Computed values

The (102) surface of Rb2In3 in I4/mmm (ending in RbIn2 over Rb2In2) was studied in r²SCAN, where its vacuum work function equals 2.02 eV.

Within PET-MAD-S 1.6 (machine-learned potential), Zr10Cu4InGa in Cmmm (remark: doubtful: it relaxed to a cell whose proportions differ from the given one's by over 8%) is found to have a heat of formation of -0.21 eV per atom.

glassy Sn0.71Mg0.29O1.71 was studied in r²SCAN+rVV10 (remark: a learned potential made the glass; this method failed its lab check; its conductivities tend to be low), where its Allen-Feldman thermal conductivity at 100 K equals 0.431 W/(m K), its Allen-Feldman thermal conductivity at 150 K equals 0.595 W/(m K), its Allen-Feldman thermal conductivity at 200 K equals 0.712 W/(m K), its Allen-Feldman thermal conductivity at 250 K equals 0.793 W/(m K), its Allen-Feldman thermal conductivity at 400 K equals 0.919 W/(m K) and its Allen-Feldman thermal conductivity at 500 K equals 0.957 W/(m K).

Nb2FePtSn2 in I-42d was studied in r²SCAN, where its hole Fröhlich parameter α_h equals 0.477, its E_b (hole polaron) equals 16 meV, its m_pol (holes) equals 1.6 m₀ and its average LO phonon energy equals 33 meV.

C22H27CoO6Ti in P1 was studied in r²SCAN+rVV10 shifted to the HSE06 gap, where its direct absorption onset at α = 1 μm⁻¹ equals 4.13 eV, its calculated offset of the absorption onset above the band gap equals 0.93 eV, its direct absorption onset at α = 10 μm⁻¹ equals 4.45 eV, its absorption coefficient at 589 nm from direct transitions equals 0.00 per μm and its photovoltaic efficiency limit of a 0.5 μm film from direct optical transitions equals 0.7 %.

The (010) face of wolframite-type InVO4 in P2/c (top layer 2 O, then V) was studied in r²SCAN, where its surface formation energy equals 0.68 J m⁻².

Bi8SnSi7O28 in Cm was studied in r²SCANh, where its calculated bandgap energy equals 3.18 eV.

Within r²SCAN, SrCaMg2Ni in P4/mmm is found to have a ρλ along the worst axis of 21.9 ×10⁻¹⁶ Ω m² and a transport spin polarization P_t of 7 %.

Ca8NiN2 in C2/m was studied in r²SCAN, where its C44 equals 12.4 GPa, its C55 equals 16.7 GPa, its C66 equals 9.9 GPa, its C15 equals 0.5 GPa, its C25 equals 2.2 GPa and its C35 equals -2.4 GPa.

Kr in P63/mmc was studied in ωB97X, where its calculated bandgap energy equals 12.92 eV. In the lab, Kr (Fm-3m) shows a band gap of 11.59 eV.

MnAs2O6 in P-31m was studied in r²SCAN+U, where its maximum local magnetic moment equals 4.34 μB, its saturation magnetisation μ_0M_s equals 0.00 T and its FM stabilisation energy against the most favourable competing order equals -4 meV per magnetic atom.

NiFeO3 in R-3 was studied in r²SCAN, where its rigidity modulus equals 71 GPa and its modulus of elasticity in tension equals 192 GPa.

Within r²SCAN+U+rVV10, CoAuF6 in P-1 (at 300 K) is found to have a κ_L along a of 3.7 W/(m K), a κ_L along b of 2.2 W/(m K) and a lattice thermal conductivity along the c axis of 4.2 W/(m K).

Within r²SCAN+rVV10, Hf4Zn2N in Fd-3m is found to have a density of 12.46 g cm⁻³, an energy relative to competing phases of 36 meV atom⁻¹, a cohesive energy of the solid of 5.75 eV per atom and an electronic DOS g(E_F) of 0.67 per eV per atom.

MgCuAs in P4/nmm was studied in r²SCAN, where its Cu 3d orbital occupancy per atom equals 9.8, its band center ε_3d − E_VBM of occupied Cu states equals -3.74 eV, its As 4s orbital occupancy per atom equals 1.8, its band center ε_4s − E_VBM of occupied As states equals -11.99 eV, its As 4p orbital occupancy per atom equals 4.7 and its band center ε_4p − E_VBM of occupied As states equals -4.06 eV.

Within HSE06, TaNb2VN4 in Pmm2 is found to have a near-Fermi-level density of states (DOS, window half-width ≈ 0.2 eV) of 0.033 states/eV per atom.

Ca7Co6O19 in P1 was studied in r²SCAN, where its density equals 4.46 g cm⁻³ and its cohesive energy of the solid equals 5.09 eV per atom.

Within r²SCAN, Au3ScO6 in P-1 is found to have a vibrational free energy at 50 K of 66 meV atom⁻¹, a vibrational free energy at 100 K of 64 meV atom⁻¹, a vibrational free energy at 200 K of 52 meV atom⁻¹, a vibrational free energy at 298 K of 34 meV atom⁻¹, a vibrational free energy at 600 K of -60 meV atom⁻¹ and a vibrational free energy at 1000 K of -239 meV atom⁻¹.

Within HSE06 + SOC, holes in NbO2I in Pnma is found to have a thermopower at 300 K for a doping level of 1e+18 cm⁻³ of 590 μV/K, a thermopower at 300 K for a doping level of 1e+19 cm⁻³ of 393 μV/K, a thermopower at 300 K for a doping level of 1e+20 cm⁻³ of 206 μV/K and a thermopower at 300 K for a doping level of 1e+21 cm⁻³ of 63 μV/K.

The (101) face of Mg8Pd in I4/mmm (top layer a half layer of Mg2Pd, then 3 Mg) was studied in r²SCAN, where its vacuum work function equals 3.63 eV.

The (11-20) surface of CdSnAsSb in R3m (8.9 Å film) was studied in r²SCAN, where its mean nearest-neighbour distance equals 2.637 Å, its film thickness measured between the outermost atomic centers equals 7.407 Å and its shortest interatomic distance equals 2.509 Å.

Cs2HgF5 in P4/mmm was studied in HSE12, where its lowest ω_opt(Γ) (< 0 if imaginary) equals 32.97 cm-1.

Pt2GeSi2 in P21/m was studied in r²SCAN, where its bare Drude plasma energy equals 4.85 eV, its unscreened plasma energy (minimum over polarisation directions) equals 3.19 eV, its lowest plasmon frequency equals 19.06 eV, its LSPR quality factor −ε′/ε″ (λ = 633 nm) equals 0.08, its solar absorptance of an opaque sample equals 41 % and its visible light transmittance of a 10 nm film equals 25 %.

Hf3NiIr2Ga2Al in Amm2 was studied in r²SCAN, where its mean Hf Bader volume equals 13.1 Å3, its mean Ni Bader volume equals 18.1 Å3, its mean Ir Bader volume equals 24.8 Å3, its mean Ga Bader volume equals 15.6 Å3 and its mean Al Bader volume equals 8.5 Å3.

a vertical GaSe/PbI2 heterostructure of monolayers was studied in r²SCAN+rVV10 with HSE06 band edges (remark: this method failed a lab check: barrier for holes), where its valence band discontinuity ΔE_v (positive if higher in PbI2) equals -0.456 eV.

N on Ge's site in Ge7Si25 in P1 (site 1a at 0.87 0.37 0.75) was studied in DD-RSH-CAM (remark: further charges may be stable), where its (+1/-1) transition level above the valence band equals 0.51 eV and its (+1/-1) transition level below the conduction band equals 0.49 eV.

Conduction-band electrons in LiSr2Ge3 in Fmmm was studied in HSE06 + SOC, where its thermopower at 300 K for a doping level of 1e+18 cm⁻³ equals -4 μV/K, its thermopower at 300 K for a doping level of 1e+19 cm⁻³ equals -4 μV/K, its thermopower at 300 K for a doping level of 1e+20 cm⁻³ equals -5 μV/K and its thermopower at 300 K for a doping level of 1e+21 cm⁻³ equals -20 μV/K.

Cs2NiO2 in I4/mmm was studied in r²SCAN+U+rVV10, where its T_N equals 5.0 K, its molecular-field ordering temperature equals 11 K, its paramagnetic Curie temperature θ_p equals -19 K, its bandwidth of the spin-wave dispersion equals 4.0 meV and its spin-wave velocity along the fastest direction equals 2.6 km/s.

Mg on La's site in delafossite LaCuO2 in R-3m was studied in r²SCAN with HSE06 band edges (remark: further charges may be stable), where its acceptor ionization energy (0/-1) equals 0.92 eV and its (0/-1) acceptor level below the conduction band equals 2.95 eV.

Ca2Mg3WC4 in P-3m1 was studied in r²SCANh, where its volume equals 14.8 A^3/atom.

Within WC, Li3CuCl4 in R3m is found to have a compression modulus of 33 GPa.

CaAlAs in Pnma was studied in r²SCAN, where its heat of formation equals -0.90 eV per atom.